Calculated properties

crystal	symmetry	system	method	result	experiment
MgHg3S2Te2	Cm	-	r2SCAN	lattice constant a 7.632 Å; lattice constant b 4.402 Å; lattice constant c 14.53 Å; density 6.532 g/cm³; mean distance to the nearest neighbour 2.596 Å; mean distance from Mg to its nearest neighbour 2.433 Å	-
CuAlTe2	I-42d	-	OFR2	lattice constant a 5.996 Å; lattice constant c 11.922 Å	a = 5.976, c = 11.8 Å (chalcopyrite, 298 K)
Sc2Au2Zn3	-	slab model of the (100) surface, about 9 Å thick (on the ordered crystal's own axes)	PBEsol	lattice constant a 4.323 Å; lattice constant b 6.335 Å; mean distance to the nearest neighbour 2.573 Å; height between the outermost atoms 6.678 Å	-
Mg2GeSe4	Fd-3m, #227	at 3 GPa	r2SCAN	lattice constant a 10.73 Å; density 4.702 g/cm³; mean distance to the nearest neighbour 2.456 Å; shortest distance from Ge to its first shell of neighbours 2.377 Å; longest distance from Ge to its first shell of neighbours 2.377 Å; change in volume -4.341 %	-
TaTi2Se4Te2	P3m1, #156	-	r²SCAN+D3(BJ)	lattice constant a 3.551 Å; lattice constant c 20.17 Å; density 6.390 g/cm³; mean distance to the nearest neighbour 2.649 Å; shortest distance from Ti to its first shell of neighbours 2.581 Å; longest distance from Ti to its first shell of neighbours 2.594 Å	-
BaIr	P63/mmc, #194	-	r2SCAN	lattice constant a 5.369 Å; lattice constant c 4.853 Å; density 9.031 g/cm³; mean distance to the nearest neighbour 2.878 Å	-
Ba2MnNiAs2N	P1, #1	spins 120° spiral	PBEsol	lattice constant a 4.047 Å; lattice constant b 6.037 Å; lattice constant c 6.686 Å; density 6.455 g/cm³; mean distance to the nearest neighbour 2.239 Å	-
chalcopyrite ZnSnAs2	I-42d	-	HSE06	lattice constant a 5.885 Å; lattice constant c 11.79 Å; density 5.433 g/cm³; mean distance to the nearest neighbour 2.518 Å; shortest distance from As to its first shell of neighbours 2.485 Å; longest distance from As to its first shell of neighbours 2.618 Å	a = 5.851, c = 11.703 Å (experimental value quoted from earlier work), density 5.53 g/cm³ (chalcopyrite, pycnometric)
3R beta-CuCNS	R3m	-1% uniaxial strain along [11-20]	r2SCAN	lattice constant a 3.794 Å; lattice constant c 16.39 Å; density 2.989 g/cm³; mean distance to the nearest neighbour 1.468 Å; shortest distance from S to its first shell of neighbours 1.661 Å; longest distance from S to its first shell of neighbours 1.661 Å	unstrained CuCNS (3-layer polytype, R3m): a = 3.857, c = 16.449 Å (powder X-ray diffraction); unstrained CuCNS (phase not stated): density 2.84 g/cm³
rock-salt RbCl	-	-	r2SCAN	lattice constant a 6.616 Å	a = 6.59 Å (293 K)
BaGaTaO5	C2/c	Cl substituting for O (site 1 of 3), 1 in 20	r2SCAN	lattice constant a 7.110 Å; lattice constant b 9.480 Å; lattice constant c 7.995 Å; mean distance from the doped site to its 2 nearest neighbours 2.559 Å; change in volume per atom 4.409 %	-
MgVRu2	P4/mmm	-	r2SCAN	lattice constant a 2.997 Å; lattice constant c 6.268 Å; density 8.182 g/cm³; mean distance to the nearest neighbour 2.595 Å; shortest distance between two atoms 2.551 Å	-
BSi2P	I-42d	at 8 GPa	r2SCAN	lattice constant a 4.870 Å; lattice constant c 9.670 Å; density 2.837 g/cm³; mean distance to the nearest neighbour 2.043 Å; shortest distance from P to its first shell of neighbours 2.252 Å; longest distance from P to its first shell of neighbours 2.252 Å	-
Cu3AsS2Se2	Fmm2, #42	+2.4% biaxial strain in the (100) plane	r2SCAN	lattice constant a 7.443 Å; lattice constant b 7.887 Å; lattice constant c 11.05 Å; density 4.991 g/cm³; mean distance to the nearest neighbour 2.328 Å; shortest distance from Se to its first shell of neighbours 2.422 Å	-
TiMnFePt	Pmmm, #47	-	PBEsol	lattice constant a 3.417 Å; lattice constant b 3.907 Å; lattice constant c 3.975 Å; density 11.07 g/cm³; mean distance to the nearest neighbour 2.595 Å; shortest distance from Fe to its first shell of neighbours 2.595 Å	-
SrAgSn	P-6m2, #187	-	r2SCAN	lattice constant a 4.907 Å; lattice constant c 4.000 Å; density 6.256 g/cm³; mean distance to the nearest neighbour 3.044 Å	-
Ag2In2Se3S	Pm	+2% uniaxial strain along [010]	r2SCAN	lattice constant a 5.863 Å; lattice constant b 4.391 Å; lattice constant c 8.572 Å; density 5.375 g/cm³; mean distance to the nearest neighbour 2.511 Å; shortest distance from S to its first shell of neighbours 2.399 Å	-
Al5BNP3As2	Pm, #6	-1% biaxial strain in the (100) plane	HSE06	lattice constant a 6.482 Å; lattice constant b 3.626 Å; lattice constant c 8.863 Å; density 3.209 g/cm³; mean distance to the nearest neighbour 2.111 Å; shortest distance from N to its first shell of neighbours 1.556 Å	-
Fe4Co4PtNi	Amm2, #38	-4.5% uniaxial strain along [001]	PBEsol	lattice constant a 3.586 Å; lattice constant b 3.635 Å; lattice constant c 17.07 Å; density 10.64 g/cm³; mean distance to the nearest neighbour 2.452 Å; shortest distance from Fe to its first shell of neighbours 2.416 Å	-
K2EuSiSe5	P21/c, #14	-	PBE	lattice constant a 11.781 Å; lattice constant b 9.996 Å; lattice constant c 8.960 Å; cell angle β 90.53 degrees	-
MgTiN2	I41/amd	-	r2SCAN	lattice constant a 4.239 Å; lattice constant c 8.629 Å; density 4.292 g/cm³; mean distance to the nearest neighbour 2.071 Å	-
TaW2S6	Cm	-	r²SCAN+D3(BJ)	lattice constant a 12.27 Å; lattice constant b 3.230 Å; lattice constant c 9.616 Å; density 7.477 g/cm³; mean distance to the nearest neighbour 2.411 Å; β of the conventional cell 120.3 °	-
Pd2NiAu	P4/mmm	-	PBEsol	lattice constant a 2.776 Å; lattice constant c 7.365 Å	-
Al3BN2P2	P-4m2	+1.6% biaxial strain in the (001) plane	HSE06	lattice constant a 3.371 Å; lattice constant c 9.154 Å; density 2.901 g/cm³; mean distance to the nearest neighbour 1.966 Å; shortest distance from Al to its first shell of neighbours 1.934 Å; longest distance from Al to its first shell of neighbours 1.954 Å	-
Na2SeO4	Cmcm, #63	+1.5% uniaxial strain along [010]	r2SCAN	lattice constant a 5.880 Å; lattice constant b 9.331 Å; lattice constant c 7.024 Å; density 3.256 g/cm³; mean distance to the nearest neighbour 1.841 Å; shortest distance from O to its first shell of neighbours 1.644 Å	unstrained Na2SeO4 (Fddd): density 3213 kg/m³ (290 K)
NiWO4	P2/c	-1% biaxial strain in the (010) plane	r2SCAN	lattice constant a 4.540 Å; lattice constant b 5.717 Å; lattice constant c 4.870 Å; density 8.053 g/cm³; mean distance to the nearest neighbour 1.876 Å; shortest distance from O to its first shell of neighbours 1.809 Å	NiWO4 (P2/c): a = 4.6, b = 5.666, c = 4.912 Å (powder X-ray diffraction, on the paper's own axes)
RhNi6Cu	P4/mmm	-	PBEsol	lattice constant a 3.530 Å; lattice constant c 7.031 Å; density 9.831 g/cm³; mean distance to the nearest neighbour 2.475 Å	-
Y3AuAl3Ge2	P31m, #157	strontium substituting for yttrium, 1 in 9	r2SCAN	lattice constant a 7.079 Å; lattice constant c 4.275 Å; mean distance from the doped site to its 15 nearest neighbours 3.345 Å; change in volume per atom 1.574 %	-
LaNiSb2	P4/nmm, #129	-	r2SCAN	lattice constant a 4.422 Å; lattice constant c 10.08 Å; density 7.428 g/cm³; mean distance to the nearest neighbour 2.875 Å; shortest distance from La to its first shell of neighbours 3.295 Å; longest distance from La to its first shell of neighbours 3.690 Å	-
MnFe2PtNi2	Pmmm, #47	-	r2SCAN	lattice constant a 2.677 Å; lattice constant b 3.507 Å; lattice constant c 7.938 Å	-
Ti6O	P-31m, #162	+2.4% uniaxial strain along [0001]	r2SCAN	lattice constant a 5.077 Å; lattice constant c 4.840 Å; density 4.659 g/cm³; mean distance to the nearest neighbour 2.099 Å; shortest distance from O to its first shell of neighbours 2.099 Å; longest distance from O to its first shell of neighbours 2.099 Å	unstrained Ti6O (P-31m): a = 5.13, c = 4.74 Å (diffraction)
HfTaMo2	P4/mmm	-	r2SCAN	lattice constant a 3.251 Å; lattice constant c 6.583 Å; density 13.16 g/cm³; mean distance to the nearest neighbour 2.804 Å	-